Computed values

K2N2SO5 [Pnma] by r2SCAN => compression modulus 31 GPa
InNb14Ta [P4/mmm] by r2SCAN => compression modulus 170 GPa
Cu4Y4O4SeS3 [I4mm] by PBEsol => compression modulus 99 GPa
AlIn5P3Sb3 [P3m1] by PBEsol => compression modulus 54 GPa
Ba3NaSbO6 [R-3c] by r2SCAN => compression modulus 90 GPa
Zn2Nb3N [P4132] by r2SCAN => compression modulus 204 GPa
Ag3CuSc2 [P4mm] by r2SCAN => compression modulus 102 GPa
VScYN3 [P3m1] by r2SCAN => compression modulus 203 GPa
Na [Im-3m] by optB88-vdW => compression modulus 8 GPa; vs experimental value: bulk modulus = 6.4 GPa (298 K)
YNa3Cl6 [R-3] by r2SCAN => compression modulus 23 GPa
Au3Nb2 [I4/mmm] by r2SCAN => compression modulus 179 GPa
NiLaC2 [Amm2] by r2SCAN => compression modulus 141 GPa
InAu5Si [P4/mmm] by r2SCAN => compression modulus 129 GPa
hexagonal MoP by r2SCAN => compression modulus 230 GPa; vs experimental value: bulk modulus = 213 GPa (WC-type hexagonal, powder, 300 K, high-pressure synchrotron XRD)
Ir2Nb [Cmcm] by MACE-MPA-0 (machine-learned potential) => compression modulus 294 GPa
CuPd6Zr [P4/mmm] by r2SCAN => compression modulus 179 GPa
Cr2Sc5C7 [Cmmm] by r2SCAN => compression modulus 154 GPa
Cr3B4 [Immm] by PBEsol => compression modulus 319 GPa
BiLu4Sb3 [Pm-3m] by r2SCAN+rVV10 => compression modulus 68 GPa
ZrScGe2As2 [P4mm] by PBEsol => compression modulus 100 GPa
Cm6TeO12 [R-3] by r2SCAN => compression modulus 139 GPa
MnRh4Ga3 [R-3m] by r2SCAN => compression modulus 205 GPa
PbCaTe2 [P4/mmm] by r2SCAN => compression modulus 41 GPa
NaTi5O10 [P2/m] by r2SCAN => compression modulus 138 GPa